Simulation summary

PET-OMat-S (machine-learned potential) predicts that rhombohedral Al₄Ga₄NAs₇ (R3m, no. 160) has a frequency of the lowest Γ-point optical mode (negative values denote imaginary frequencies) of 30.02 cm^-1. LDA gives cubic AlZnMgCa (F4̄3m, no. 216) (at p = 6 GPa) a frequency of the lowest Γ-point optical mode (negative values denote imaginary frequencies) of 141.6 cm^-1. In the lab, unstrained MgSiO3 (Pbca) shows an electronic permittivity of 2.76 (along a, 60 K, polarised infrared reflectance). In the lab, unstrained MgSiO3 (enstatite) shows a refractive index of 1.66 (at 589 nm, single listed value). r²SCAN gives MgSiO3 post-perovskite (Cmcm) (-1% uniaxial strain along [010]) a frequency of the lowest Γ-point optical mode (negative values denote imaginary frequencies) of 214.9 cm^-1, an average high-frequency dielectric constant of 3.181 and a directionally averaged long-wavelength refractive index of 1.784. PBEsol predicts that trigonal Sn₂SiC (P3m1, no. 156) has a frequency of the lowest Γ-point optical mode (negative values denote imaginary frequencies) of 52.48 cm^-1. r²SCAN+rVV10 predicts that SrI2 (R-3m) has a frequency of the lowest Γ-point optical mode (negative values denote imaginary frequencies) of 71.46 cm^-1, a mean phonon thermal conductivity κph at a temperature of 300 K of 1.010 W m-1 K-1, a lattice thermal conductivity κ⊥ (normal to c) at room temperature of 1.277 W m-1 K-1, a lattice thermal conductivity in the c direction at room temperature of 0.477 W m-1 K-1 and an average lattice thermal conductivity of the isotopically pure crystal at room temperature of 1.011 W m-1 K-1. PBEsol gives LiLaTe2 (R-3m) a frequency of the lowest Γ-point optical mode (negative values denote imaginary frequencies) of 90.24 cm^-1. PET-OMat-S (machine-learned potential) predicts that ZrNbGe2O8 (Immm) (at 5 GPa) has a frequency of the lowest Γ-point optical mode (negative values denote imaginary frequencies) of 125.0 cm^-1. PET-MAD-S 1.6 (machine-learned potential) predicts that Cd4HgSSe4 (R3m) (+1.6% biaxial strain in the (0001) plane) has a frequency of the lowest Γ-point optical mode (negative values denote imaginary frequencies) of 18.92 cm^-1. r²SCAN gives orthorhombic WSi₂C₃ (Imm2, no. 44) a frequency of the lowest Γ-point optical mode (negative values denote imaginary frequencies) of 181.1 cm^-1. SevenNet-l3i5 (machine-learned potential) predicts that rhombohedral SnLa₂SrO₆ (R3̄, no. 148) has a frequency of the lowest Γ-point optical mode (negative values denote imaginary frequencies) of 109.2 cm^-1. r²SCAN predicts that monoclinic Sn₂BaO₃ (C2/c, no. 15) has a frequency of the lowest Γ-point optical mode (negative values denote imaginary frequencies) of 33.49 cm^-1. PET-OMat-S (machine-learned potential) gives rhombohedral La₂Ge₂Se (R3̄m, no. 166) a frequency of the lowest Γ-point optical mode (negative values denote imaginary frequencies) of 84.77 cm^-1.